{"compound": "KTaO3", "space_group": "Pm-3m", "method": "vdW-DF3-opt2", "bulk modulus B0 [GPa]": 201, "measured": "bulk modulus 230 GPa"}
{"compound": "V5Ge3C", "space_group": "P63/mcm", "method": "r2SCAN meta-GGA", "bulk modulus B0 [GPa]": 139}
{"compound": "Be2SiS2Cl4", "space_group": "Ibam", "method": "r2SCAN meta-GGA", "bulk modulus B0 [GPa]": 9}
{"compound": "Ba2EuCl7", "space_group": "P21/c", "method": "r2SCAN+rVV10", "bulk modulus B0 [GPa]": 34}
{"compound": "Ba3Sr2Au2", "space_group": "C2/m", "method": "r2SCAN meta-GGA", "bulk modulus B0 [GPa]": 16}
{"compound": "Hf7OsO16", "space_group": "Fm-3m", "method": "r2SCAN meta-GGA", "bulk modulus B0 [GPa]": 277}
{"compound": "KBaBr3", "space_group": "R-3", "method": "r2SCAN meta-GGA", "bulk modulus B0 [GPa]": 14}
{"compound": "stibnite Sb2S3", "method": "r2SCAN+rVV10", "bulk modulus B0 [GPa]": 29, "measured": "bulk modulus 26.9 GPa (pressure-volume equation of state)"}
{"compound": "Ca2Sb2O7", "space_group": "Imma", "method": "r2SCAN meta-GGA", "bulk modulus B0 [GPa]": 156, "measured": "bulk modulus 154.6 GPa (295 K, high-pressure X-ray diffraction to 9.23 GPa)"}
{"compound": "Y5SbSe4", "space_group": "Immm", "method": "r2SCAN+rVV10", "bulk modulus B0 [GPa]": 81}
{"compound": "Sc3FeAl3Si2", "space_group": "P-62m", "method": "r2SCAN meta-GGA", "bulk modulus B0 [GPa]": 108}
{"compound": "Y2SnF8", "space_group": "C2/m", "method": "r2SCAN meta-GGA", "bulk modulus B0 [GPa]": 78}
{"compound": "LiGeSi3As4", "space_group": "C2/m", "method": "r2SCAN+rVV10", "bulk modulus B0 [GPa]": 30}
{"compound": "MoO2Cl2", "space_group": "Cmc21", "method": "r2SCAN+rVV10", "bulk modulus B0 [GPa]": 18}
{"compound": "CoNi2Pt4Cu", "space_group": "P4mm", "method": "r2SCAN meta-GGA", "bulk modulus B0 [GPa]": 228}
{"compound": "SrCuGaF6", "space_group": "C2", "method": "r2SCAN meta-GGA", "bulk modulus B0 [GPa]": 58}
{"compound": "Nb2Co2In", "space_group": "P4/mbm", "method": "SevenNet-0 (machine-learned potential)", "bulk modulus B0 [GPa]": 165}
{"compound": "CrB-type TaB", "method": "DFT (PBEsol)", "bulk modulus B0 [GPa]": 303, "measured": "bulk modulus 302 GPa (compression measurement)"}
{"compound": "Zr5Zn", "space_group": "C2/m", "method": "r2SCAN meta-GGA", "bulk modulus B0 [GPa]": 94}
{"compound": "Tl4GeSb2Te", "space_group": "I-42m", "method": "PET-MAD-S 1.6 (machine-learned potential)", "bulk modulus B0 [GPa]": 39}
{"compound": "CuInF6", "space_group": "R-3", "method": "r2SCAN meta-GGA", "bulk modulus B0 [GPa]": 38}
{"compound": "ordered Rb0.5Na0.5Li3SiO4", "space_group": "C2/m", "method": "r2SCAN meta-GGA", "bulk modulus B0 [GPa]": 72}
{"compound": "MnGe", "space_group": "C2/m", "method": "r2SCAN meta-GGA", "bulk modulus B0 [GPa]": 72, "measured": "MnGe (cubic B20, P213): bulk modulus 106 GPa (powder, neutron diffraction under pressure)"}
{"compound": "La4SiBi2", "space_group": "I-42d", "method": "r2SCAN+rVV10", "bulk modulus B0 [GPa]": 50}
{"compound": "Cs2Zn3F8", "space_group": "C2/m", "method": "r2SCAN meta-GGA", "bulk modulus B0 [GPa]": 45}
{"compound": "BiScSe2", "space_group": "R-3m", "method": "r2SCAN+rVV10", "bulk modulus B0 [GPa]": 58}
{"compound": "TiVNi2Si4", "space_group": "P4/mmm", "method": "PET-OMat-S (machine-learned potential)", "bulk modulus B0 [GPa]": 153}
{"compound": "Y2PtSe", "space_group": "Cmcm", "method": "r2SCAN meta-GGA", "bulk modulus B0 [GPa]": 90}
{"compound": "ZrTaGe2Sb2", "space_group": "P4mm", "method": "r2SCAN meta-GGA", "bulk modulus B0 [GPa]": 120}
{"compound": "InBiS2", "space_group": "R-3m", "method": "PET-OMat-S (machine-learned potential)", "bulk modulus B0 [GPa]": 42}
{"compound": "Fe5Si3", "space_group": "I41/amd", "method": "r2SCAN meta-GGA", "bulk modulus B0 [GPa]": 267, "measured": "Fe5Si3 (P63/mcm): bulk modulus 172 GPa (Synchrotron XRD to 96 GPa)"}
{"compound": "YPt2Cu3", "space_group": "Imm2", "method": "r2SCAN meta-GGA", "bulk modulus B0 [GPa]": 143}